Simulation summary

| Formula | Space group | System | experimental value | Method | Remark | Result |
|---|---|---|---|---|---|---|
| Ta3PtN | #221 | on the lattice of V3PtN | - | DFT (PBEsol) | - | lowest optical phonon at the zone centre (negative if imaginary) 159.6 cm⁻¹ |
| HfNiBC | #129 | - | - | DFT (r2SCAN) | - | states at the Fermi level 0.49 per eV per atom |
| Cu2SiSe3 | #9 | holes | - | r2SCAN + spin-orbit coupling | The undoped crystal's own electrons and holes change the coefficient by 10 μV/K or more up to 10¹⁸ per cm³ at 600 K and up to 10¹⁹ at 900 K, and the second set's often at heavier doping and lower temperature too. Those values, of which some even have their sign reversed, hang on the gap, and on giving electrons and holes the same relaxation time. r2SCAN usually makes a gap too narrow. HSE06 gives these bands a gap of 1.37 eV | highest power factor over relaxation time (300 K) 15 ×10¹⁰ W/(m K² s); highest power factor over relaxation time (600 K) 36 ×10¹⁰ W/(m K² s); highest power factor over relaxation time (900 K) 51 ×10¹⁰ W/(m K² s) |
| luzonite-type In3GaAs4 | #215 | - | - | r2SCAN+rVV10 | - | mean phonon frequency (In) 123 cm-1; mean phonon frequency (Ga) 163 cm-1; mean phonon frequency (As) 176 cm-1 |
| PbBi2Nb2O9 | #139 | - | volume = 13.78 Å³/atom (diffraction) | DFT (r2SCAN) | - | volume 14 Å³/atom |
| SiC | #187 | at 2 GPa | SiC (4H, P63mc) at ambient pressure: band gap = 3.26 eV (300 K) | GFN1-xTB (tight binding) | - | calculated band gap 1.9 eV |
| RaHfSe3 | #12 | - | - | r2SCAN+rVV10 | - | mean Bader basin volume (Ra) 32.0 Å³; mean Bader basin volume (Hf) 12.9 Å³; mean Bader basin volume (Se) 33.5 Å³ |
| CaC12 | #191 | - | - | r2SCAN+rVV10 | - | elastic constant (C11) 901 GPa; elastic constant (C12) 115 GPa; elastic constant (C13) 20.2 GPa; elastic constant (C33) 68.5 GPa; elastic constant (C44) 5.4 GPa |
| Mg2CrTi3S8 | #166 | - | - | hybrid DFT (HSE06) | - | calculated least direct gap 1.56 eV |
| Zn5Al3(1 1 0) surface | #65 | a half layer of Zn termination above ZnAl | - | DFT (r2SCAN) | - | surface energy 0.8 J/m2 |
| glassy Al0.53B0.4Si0.07Ox | - | - | - | r2SCAN+rVV10 | a learned potential made the glass; this method failed its lab check; its conductivities tend to be low | Allen-Feldman thermal conductivity (100 K) 0.425 W/(m K); Allen-Feldman thermal conductivity (150 K) 0.624 W/(m K); Allen-Feldman thermal conductivity (200 K) 0.772 W/(m K); Allen-Feldman thermal conductivity (250 K) 0.881 W/(m K); Allen-Feldman thermal conductivity (400 K) 1.07 W/(m K); Allen-Feldman thermal conductivity (500 K) 1.14 W/(m K) |
| MnP2O7 | P-1 | - | - | r2SCAN+U | - | elastic constant (C11) 194 GPa; elastic constant (C12) 45.9 GPa; elastic constant (C13) 52.5 GPa; elastic constant (C22) 135 GPa; elastic constant (C23) 74.2 GPa; elastic constant (C33) 130 GPa |
| Ho3GaO6 | Cmc21 | - | - | DFT (r2SCAN) | - | electron effective mass 0.46 m_e |
| Cs2NaLiMn2Te4 | #21 | - | - | DFT (PBEsol) | not the ground state | formation energy -0.6 eV/atom |
| Mg2Hg2ZnS5 | #160 | -0.75% biaxial strain in the (11-20) plane | - | MACE-MPA-0 (machine-learned potential) | - | volume 24 Å³/atom |
| CaLaAsS | #160 | - | - | r2SCAN+rVV10 | - | band centre from the valence band top (filled shells, As 4p) -0.93 eV; electrons per atom (filled shells, S 3p) 5.0; band centre from the valence band top (filled shells, S 3p) -2.85 eV |